PBEsol predicts that SnPtCuSc [F-43m, #216] has a lowest optical phonon frequency at Γ (imaginary shown as negative) of 82.45 cm-1. r2SCAN predicts that TiMg2Y3S8 [R-3m, #166] has a principal component of the electric field gradient at the yttrium site of 1.77 ×10²¹ V/m², an Y quadrupolar asymmetry parameter ηQ of 0.85, a principal component of the electric field gradient at the magnesium site of 0.17 ×10²¹ V/m², a Mg quadrupolar asymmetry parameter ηQ of 0.00, a Mg quadrupolar coupling constant CQ (absolute value) of 0.820 MHz and a highest nuclear quadrupole resonance frequency of magnesium of 0.246 MHz. HSE06 predicts that As on Ge's site next to In on Ge's site in diamond-cubic Ge [Fd-3m] (remark: shallow levels aren't counted) has an equilibrium charge state over the whole gap of 0 e. PET-OMat-S (machine-learned potential) predicts that NiCo3Mn4 [I4/mmm, #139] (remark: without LO-TO splitting) has a highest-frequency Γ mode without LO–TO splitting of 280 cm-1. r2SCAN+rVV10 gives C12H12Cl4N2O2Pu [P-1, #2] a bulk modulus of 18 GPa. r2SCAN+U gives VSnSrF6 [P-31c, #163] a bandgap pressure coefficient αP of -231 meV/GPa, a calculated change in band gap per unit volumetric strain of 7.04 eV, a calculated V(∂Eg^dir/∂V) of 6.41 eV, a log-log slope of magnetic moment versus volume of 0.00 and a bulk modulus of 30.5 GPa. r2SCAN gives Rb2PtI6O18 [R-3, #148] an average electron effective mass of 17.00 m₀. r2SCAN+rVV10 shifted to the HSE06 gap predicts that ZrGeTe3Se [Cmc2_1, #36] has a refractive index n (λ → ∞) of 3.50, an optical dielectric constant of 12.3, a n at 589 nm of 3.81, a static electronic birefringence of 0.387, a Δn(589 nm) of 0.673 and an energy at which direct absorption first reaches 1 per micrometre of 1.14 eV. r2SCAN gives Ga8CoSm2 [P4/mmm, #123] (remark: 4f moments left out) a magnetic moment of 0.0 μ_B/atom. r2SCAN gives AlZr5 [Cmmm, #65] a lowest optical phonon frequency at Γ (imaginary shown as negative) of 99.69 cm-1. r2SCAN+rVV10 gives Al2Si2O9H4 [Cc, #9] a shear modulus μ of 25.1 GPa, a Young modulus of 65.8 GPa, a ν of 0.31, a crystal density of 2.65 g/cc, a bulk modulus of 54.3 GPa and a universal anisotropy index A^U of 12. Experiment gives it a density of 2.6 g/cm³ (nacrite). Experiment gives Al2Si2O9H4 (P1) a bulk modulus of 66.39 GPa (powder, synchrotron X-ray diffraction in a diamond anvil cell to 3 GPa). Experiment gives Al2Si2O9H4 (kaolinite, P1) a shear modulus of 19.7 GPa, a Young's modulus of 51.97 GPa and a Poisson's ratio of 0.319. r2SCAN predicts that β-Li3PO4 [Pmn2_1, #31] (remark: signs depend on the cell's orientation) has an ionic Pockels tensor component r33^ion of 0.82 pm/V, an ionic Pockels tensor component r13^ion of -0.44 pm/V, an ionic Pockels tensor component r23^ion of -0.42 pm/V, an ionic Pockels tensor component r51^ion of -0.32 pm/V and an ionic Pockels tensor component r42^ion of -0.31 pm/V. r2SCAN predicts that Pt3Mn [Cmmm, #65] has a DOS(EF) (with SOC) of 0.77 per eV per atom and a cohesive energy including spin-orbit coupling of 5.10 eV/atom. HSE06+SOC gives electrons in Tl2HgSnTe4 [I-42m] a S (600 K, doping 1e+18 cm⁻³) of -371 μV/K, a S (600 K, doping 1e+19 cm⁻³) of -280 μV/K, a S (600 K, doping 1e+20 cm⁻³) of -126 μV/K and a S (600 K, doping 1e+21 cm⁻³) of -61 μV/K. HSE06+D3 gives H3Se2 [P1, #1] (at 3 GPa) a cell parameter a of 3.957 Å, a cell length b of 5.308 Å, a c-axis length of 7.174 Å, a crystal density of 3.698 g/cc, an average nearest-neighbour interatomic distance of 1.477 Å and a shortest Se–neighbor distance in the first coordination shell of 1.465 Å. r2SCAN+SOC predicts that CaCuAs [P63/mmc] (remark: The undoped crystal's own electrons and holes change the coefficient by 10 μV/K or more up to 10¹⁹ per cm³ at 300 K, up to 10¹⁹ at 600 K and up to 10²⁰ at 900 K, and the second set's often at heavier doping and lower temperature too. Those values hang on the gap, and on giving electrons and holes the same relaxation time. r2SCAN usually makes a gap too narrow. HSE06 gives these bands a gap of 0.48 eV) has a ratio of electrical conductivity to relaxation time at 300 K without doping of 0.58 ×10¹⁸ per Ω m s, a ratio of electrical conductivity to relaxation time at 600 K without doping of 3.4 ×10¹⁸ per Ω m s and a ratio of electrical conductivity to relaxation time at 900 K without doping of 8.3 ×10¹⁸ per Ω m s. PBEsol predicts that Hg4TiZr2Hf [P4/mmm, #123] has a heat of formation of -0.2 eV/atom. r2SCAN+U predicts that ULiCl4 [I4_1/a, #88] has a magnetic moment of 0.5 μ_B/atom. r2SCAN predicts that W5V5Ti2 [P3m1, #156] has a ⟨V_Bader⟩(Ti) of 10.1 Å3, a ⟨V_Bader⟩(V) of 11.5 Å3 and a ⟨V_Bader⟩(W) of 20.3 Å3. HISS gives Mn2SrBa2O8 [R-3m, #166] a vt (polycrystal) of 2.624 km/s and a Debye temperature (elastic) of 355.3 K. HSE06+SOC predicts that n-type conduction in Ag3GeF7 [Cm, #8] has a peak relaxation-time-normalized power factor at 300 K of 3.1 ×10¹⁰ W/(m K² s), a peak relaxation-time-normalized power factor at 600 K of 8.8 ×10¹⁰ W/(m K² s) and a peak relaxation-time-normalized power factor at 900 K of 16 ×10¹⁰ W/(m K² s). r2SCAN+rVV10 gives ScRbP2S6 [Fdd2, #43] a ⟨V_Bader⟩(Rb) of 27.7 Å3, a ⟨V_Bader⟩(Sc) of 10.3 Å3, a ⟨V_Bader⟩(P) of 11.4 Å3 and a ⟨V_Bader⟩(S) of 33.5 Å3. HSE06 predicts that Al2O3 [P-31c] has a calculated minimum direct band gap of 7.74 eV and a calculated band gap including spin-orbit coupling of 7.73 eV. Measurements on Al2O3 (R-3c) find a band gap of 8.8 eV. Measurements on Al2O3 (phase not stated) find a band gap of 8.7 eV. r2SCAN predicts that CaAl2Se2S2 [Cccm] has a frequency of the strongest IR mode of 378 cm-1, a band strength A of the most intense IR absorption of 973 km/mol, an infrared intensity sum of 2910 km/mol and a wavenumber of the highest-lying longitudinal polar phonon of 487 cm-1.